| Compound | Space group | System | Theory | Remark | Volume [Å³/atom] | measured |
|---|---|---|---|---|---|---|
| V6Cr5Co | Immm, no. 71 | - | r2SCAN+rVV10 | - | 12.3 | - |
| RbHgP | P4/nmm, no. 129 | - | DFT-PBEsol | - | 27.2 | - |
| Ca3Pt2Au | P4/mmm, no. 123 | - | DFT-r2SCAN | - | 21.8 | - |
| Al0.867V0.133Sb | F-43m, no. 216 | statistically disordered mixed crystal | r2SCAN+rVV10 | - | 29.3 | - |
| RuCo4Ni5 | P3m1, no. 156 | - | DFT-r2SCAN | - | 11.0 | - |
| TiP4 | C2/c, no. 15 | - | DFT-r2SCAN | - | 17.3 | - |
| CaCu6Ga12 | R-3m, no. 166 | - | DFT-r2SCAN | - | 16.2 | - |
| Li2ScUS4 | P2/m, no. 10 | - | DFT-r2SCAN | - | 19.6 | - |
| Y2MnC2 | C2/m, no. 12 | - | DFT-r2SCAN | - | 16.4 | - |
| Ag3CuIn2 | Pm, no. 6 | - | SevenNet-0 (machine-learned potential) | - | 18.5 | - |
| CsZnAs | P4/nmm, no. 129 | - | PET-OMAD-S (machine-learned potential) | - | 27.4 | - |
| Fe8Ga2AlZn | P-1, no. 2 | - | DFT-PBEsol | - | 11.8 | - |
| CaYPt2Cd | C2, no. 5 | - | DFT-PBEsol | - | 21.3 | - |
| Ba2Bi | I4/mmm | - | r2SCAN+rVV10 | - | 44.3 | - |
| ZnSc2CrO6 | C2/c, no. 15 | - | r2SCAN+U | - | 12.7 | - |
| W4GeC2As | P-6m2, no. 187 | - | DFT-HSE06 | - | 13.2 | - |
| SnV2O5 | C2/c, no. 15 | - | r2SCAN+U+rVV10 | - | 10.8 | - |
| Pr2BiN | P4/nmm, no. 129 | - | r2SCAN+rVV10 | - | 26.6 | - |
| NaAlO2 | P41212 | - | PET-MAD-S 1.6 (machine-learned potential) | - | 12.4 | - |
| Zn2GeSiAs4 | I-42m, no. 121 | - | HSE06+D3 | - | 21.3 | - |
| Y5GaSe4 | I4/m, no. 87 | - | DFT-r2SCAN | - | 24.4 | - |
| Hf4PdIn | P2/m | - | WC | - | 20.2 | - |
| Rb2LaBiS4 | P2/m, no. 10 | - | vdW-DF3-opt1 | - | 29.0 | - |
| MgAl2Se4 | R-3m, no. 166 | - | r2SCAN+D3(BJ) | - | 23.7 | - |
| TiAgAl2 | P-6m2, no. 187 | - | WC | - | 16.2 | - |
| NaIrSSe | R3m, no. 160 | - | DFT-PBEsol | - | 19.2 | - |
| KInSe2 | C2/c | - | revPBE | - | 35.5 | volume 31.17 Å³/atom (diffraction) |
| WC-type zirconium monotelluride | - | - | DFT-r2SCAN | - | 24.3 | volume 23.63 Å³/atom (diffraction) |
| rock-salt GaN | Fm-3m | +1.5% biaxial strain in the (110) plane | DFT (LDA) | - | 9.5 | unstrained GaN (P63mc): volume 11.52 Å³/atom (diffraction) |
| Ag2FeCuP2O8 | P-4, no. 81 | - | DFT-HSE06 | doubtful: it relaxed to a cell whose proportions differ from the given one's by over 8% | 14.1 | - |
| NaLa2TlS4 | P2/m | - | DFT-r2SCAN | - | 27.8 | - |
| C6H12N6O10Zn | P-1, no. 2 | - | r2SCAN+rVV10 | - | 9.0 | volume 9.57 Å³/atom (220 K, diffraction) |